DFT results

Formula	Symmetry	Case	Functional	Remark	Result	measured
cubic CaPtSi	P213	substitutional Ga impurity at the Si site (GaSi), 1-in-16 replacement	r²SCAN	-	a-axis lattice constant 6.354 angstrom; mean dopant–neighbour distance over the 3 closest atoms 2.414 angstrom; relative change in mean atomic volume 0.460 %	-
rhombohedral Ni2InSbO6	R3	-	PBEsol+DMFT at 600 K	-	magnetic-ion character at the poorer band edge in DMFT, set to 0 if gapless or if a wide band determines the gap 0.00 %	-
monoclinic PbBi8Si7O28	Cm	-	r²SCAN	-	mass density 6.69 g/cm3; E_hull (compound itself excluded from the hull) 86 meV/atom; crystal binding energy relative to isolated atoms 5.10 eV per atom	-
TlSbS3	Cmc21	-	rVV10	-	lowest q = 0 optical phonon frequency ν_opt (minus sign if imaginary) 25.28 cm-1	-
cubic CaSc2O4	Fd-3m	-	r2SCAN+U	-	mass density 3.46 g/cm3; E_hull (compound itself excluded from the hull) 25 meV/atom	CaSc2O4 (Pnma): density 3.89 g/cm³
rhombohedral KVCl6	R-3	-	r2SCAN+rVV10	-	E_f -1.54 eV per atom	-
a-ZrO2–HfO2–MgO (45 mol% ZrO2, 36 mol% HfO2, 19 mol% MgO)	-	-	r2SCAN+rVV10	a learned potential made the glass	average Born effective charge of Hf 4.96 e; average Born effective charge of Mg 2.19 e; average Born effective charge of O -2.47 e; average Born effective charge of Zr 5.03 e	-
MnGe	P63/mmc	-	r²SCAN	-	absolute value of eQV_zz/h at the germanium nucleus 8.41 MHz; highest zero-field quadrupole resonance frequency of the Ge nuclei 1.40 MHz	-
orthorhombic LiIrB	Fddd	-	r²SCAN	-	mean atomic volume 12.2 Å^3/atom	volume 12.21 Å³/atom (diffraction)
Y6Ag5Bi	Immm	-	r²SCAN	metallic, and in good metals electrons carry most of the heat	Pugh ratio (K/G) 2.74; longitudinal wave velocity 3.78 km s⁻¹; speed of sound (transverse waves) 1.87 km s⁻¹; average speed of sound 2.10 km s⁻¹; Debye characteristic temperature 215 K; amorphous limit of the lattice thermal conductivity 0.49 W/m·K	-
GdDyH6	P-6m2	1 + 1 superlattice	PBEsol	-	E_f -0.64 eV per atom	-
cubic KPdF3	Pm-3m	-	r²SCAN	-	net magnetization 0.00 μ_B/atom	-